Zn2V3O8 (zinc vanadium oxide) (space group C2/m) / r2SCAN+U / elastic constant (C46) -21.1 GPa
manganese(II) tungstate (MnWO4) (space group Cmcm) / r2SCAN+U / Neel temperature 13 K / mean field temperature 22 K / Curie Weiss temperature -26 K / magnon bandwidth 2.2 meV / fastest magnon speed 0.90 km/s / slowest magnon speed 0.55 km/s [experiment: MnWO4 (P2/c): Néel temperature 13.5 K (by neutron diffraction); MnWO4 (monoclinic, P2/c): Curie-Weiss temperature -71 K]
K5AuBr4 (potassium gold bromide) (space group C2/m) / r2SCAN+rVV10 / hole mass (along b) 1.1 m_e
Lu3O4Br (space group P4/mmm), on the lattice of La3O4Br / PBEsol / calculated smallest direct gap 2.275 eV
Sn3Se4 (tin selenide) (space group R-3m), start: r²SCAN / G0W0@r2SCAN / lifetime of electrons at 2 eV by G0W0 15.0 fs / inelastic mean free path of electrons at 2 eV by G0W0 6.5 nm / lifetime of holes at 2 eV by G0W0 5.1 fs / inelastic mean free path of holes at 2 eV by G0W0 2.5 nm / inelastic mean free path of electrons at 5 eV by G0W0 1.1 nm
Ag2CdSiTe4 (space group I-42m), Te on Si's site / r2SCAN+rVV10 with HSE06 band edges / transition level above valence band (+1/0) 0.15 eV / transition level below conduction band (+1/0) 0.96 eV / transition level above valence band (0/-1) 1.00 eV / transition level below conduction band (0/-1) 0.11 eV
BaSrCa2Se4 (barium strontium calcium selenide) (space group P2/m) / r2SCAN+rVV10 / mean electron effective mass 0.44 electron masses
titanium(II) sulfide (TiS) (space group P-6m2), substitutional Mn on the Ti site (Mn(Ti)), 1 in 18 / r2SCAN / substitution energy 2.04 eV
Zr6RuIr5 intermetallic (space group P2/m) / r2SCAN / states at Fermi level with spin-orbit coupling 0.60 per eV per atom / cohesive energy with spin-orbit coupling 6.81 eV/atom
CePt2Si2 (cerium platinum silicide) (space group P4/nmm) / r2SCAN / density 10.9 g/cm³
MgCdSSe (space group P3m1), +1% biaxial strain in the (0001) plane / PBEsol / lowest optical phonon at the zone centre (negative if imaginary) 27.40 cm⁻¹
Zr6CO2N3 (space group C2/m) / r2SCAN / elastic constant (C46) 39.2 GPa
In2Al3N4Sb (space group Cm) / MACE-MPA-0 (machine-learned potential) (remark: doubtful: it relaxed to a cell whose proportions differ from the given one's by over 8%) / lowest optical phonon at the zone centre (negative if imaginary) 54.04 cm⁻¹
MnAu intermetallic (space group P4/mmm), on the lattice of MnPd / LDA / density of states within about 0.4 eV of the Fermi level 0.879 states/eV per atom / largest spin moment on one atom 3.055 μB / magnetocrystalline anisotropy (positive for an easy axis) -0.838 meV/atom / magnetocrystalline anisotropy per volume (positive for an easy axis) -10.13 MJ/m³ / orbital moment of the most magnetic element 0.045 μB [experiment: unstrained MnAu (distorted CsCl type, P4/mmm): ordered moment 3.5 μB (for Mn)]
K2NaIrCl6 (space group I4/m) / r2SCAN+rVV10 / hole mass (in the ab plane) 3.3 m_e / hole mass (along c) 5.8 m_e
Ga2AlInAs3Sb (space group Cm), +2% biaxial strain in the (100) plane, other dimensions held / HSE06 / calculated band gap 0.67 eV
Sr2CrAmO6 (space group P21/c) / r2SCAN+U shifted to the HSE06 gap / calculated onset above band gap 0.04 eV / onset of direct absorption at 10 per μm 1.94 eV / direct absorption at 589 nm 22 per μm / efficiency of an ideal solar cell 0.5 μm thick by direct absorption 25.2 %
Sc3MgO (scandium magnesium oxide) (space group Cm) / r2SCAN / mean Bader charge (Sc) 0.63 e / mean Bader charge (O) -1.53 e
SnSiAs2 (space group I-42d) / MS1 / density of states within about 0.2 eV of the Fermi level 0.085 states/eV per atom
a-(HfO2)0.565(BaO)0.348(Al2O3)0.087 / r2SCAN+rVV10 (remark: a learned potential made the glass) / density 6.91 g/cm³
KNaS (potassium sodium sulfide) (space group Pnma), substitutional Sr on the K site (Sr(K)) / r2SCAN with HSE06 band edges (remark: further charges may be stable) / transition level above valence band (+1/0) 3.54 eV / transition level below conduction band (+1/0) 0.07 eV
NiOs2O6 (space group P42/mnm) / r2SCAN+U / density 9.24 g/cm³
EuAgW2O8 (space group C2/m) / r2SCAN / magnetisation 0.45 T
C16H13BrO4 (space group P-1) / r2SCAN+rVV10 / mean Bader basin volume (C) 9.6 Å³ / mean Bader basin volume (H) 6.1 Å³ / mean Bader basin volume (O) 15.8 Å³ / mean Bader basin volume (Br) 35.2 Å³
Na2Cu2ZrS4 (space group C2/m) / HSE06 / calculated band gap 0.73 eV
Ti3Fe2Co (space group P-3m1) / r2SCAN / mean Bader charge (Ti) 1.28 e / mean Bader charge (Fe) -1.28 e / mean Bader charge (Co) -1.27 e
Mg3Al (space group I4/mmm) / r2SCAN / reflectance (450 nm) 88 % / reflectance (550 nm) 87 % / reflectance (633 nm) 87 % / reflectance (650 nm) 87 %
D019 trititanium aluminide, (10-10) surface plane / r2SCAN / work function 3.48 eV
CoRh4Zn2Sn (space group P4/mmm) / r2SCAN / permittivity at 633 nm (ε1) 2.1 / permittivity at 633 nm (ε2) 25
InGaN2 (indium gallium nitride) (space group Pmc2_1), interstitial N (N(i)) / r2SCAN with HSE06 band edges / transition level above valence band (+2/+1) 0.50 eV / transition level below conduction band (+2/+1) 1.09 eV / transition level above valence band (+1/0) 1.44 eV / transition level below conduction band (+1/0) 0.15 eV
trivanadium silicide (V3Si) (space group Pm-3m) / PBEsol / density of states within about 0.2 eV of the Fermi level 1.392 states/eV per atom / mean Fermi velocity 1.810 10⁵ m/s / Drude plasma energy (mean over directions) 3.927 eV / resistivity times mean free path, ρλ (mean over directions) 7.830 10⁻¹⁶ Ω m² [experiment: V3Si (Pm-3n): plasma energy 3.4 eV (Drude fit to optical constants)]
Cs3Ta2AsS11 (space group P2_1/c) / HSE06 / calculated band gap 2.75 eV